{"compound": "Ca2PdSnO6 (calcium palladium tin oxide)", "space_group": "P21/c", "method": "DFT (r2SCAN)", "distance to the convex hull [meV atom⁻¹]": 35, "atomization energy per atom [eV/atom]": 4.92, "density [g/cm³]": 5.60, "ΔHf (incl. SOC) [eV/atom]": -2.061}
{"compound": "Sr2HgBr6 (strontium mercury bromide)", "space_group": "P21/c", "method": "r2SCAN+rVV10", "distance to the convex hull [meV atom⁻¹]": 17, "atomization energy per atom [eV/atom]": 3.28, "density [g/cm³]": 5.20, "ΔHf (incl. SOC) [eV/atom]": -1.775}
{"compound": "K3LuSi2O7", "space_group": "P63/mmc", "method": "DFT (r2SCAN)", "distance to the convex hull [meV atom⁻¹]": 0.0, "atomization energy per atom [eV/atom]": 5.71, "density [g/cm³]": 3.86}
{"compound": "molybdenum ditelluride", "space_group": "P-6m2", "experimental value": "MoTe2 (P21/m): formation enthalpy = -84 kJ/mol (powder, 298.15 K, quoted from O'Hare and Hope); MoTe2 (P63/mmc): cohesive energy = 4.05 eV per atom (heats of formation); MoTe2 (hexagonal, P63/mmc): density = 7.78 g/cm³ (powder, theoretical density from lattice constants)", "method": "r2SCAN+rVV10", "distance to the convex hull [meV atom⁻¹]": 11, "atomization energy per atom [eV/atom]": 3.96, "density [g/cm³]": 7.32, "ΔHf (incl. SOC) [eV/atom]": -0.286}
{"compound": "Ca2CdO3 (calcium cadmium oxide)", "space_group": "Immm", "method": "DFT (r2SCAN)", "distance to the convex hull [meV atom⁻¹]": 0.0, "atomization energy per atom [eV/atom]": 4.87, "density [g/cm³]": 4.94}
{"compound": "Na2CeUTe4", "space_group": "P2/m", "method": "r2SCAN+rVV10", "distance to the convex hull [meV atom⁻¹]": 0.0, "atomization energy per atom [eV/atom]": 4.19, "density [g/cm³]": 5.84, "ΔHf (incl. SOC) [eV/atom]": -1.342}
{"compound": "K2Hf2S5 (potassium hafnium sulfide)", "space_group": "C2/c", "method": "r2SCAN+rVV10", "distance to the convex hull [meV atom⁻¹]": 50, "atomization energy per atom [eV/atom]": 5.13, "density [g/cm³]": 4.25, "ΔHf (incl. SOC) [eV/atom]": -1.728}
{"compound": "K2Cu2NpSe4 (potassium copper neptunium selenide)", "space_group": "C2/m", "method": "r2SCAN+rVV10", "distance to the convex hull [meV atom⁻¹]": 0.0, "atomization energy per atom [eV/atom]": 4.07, "density [g/cm³]": 5.73}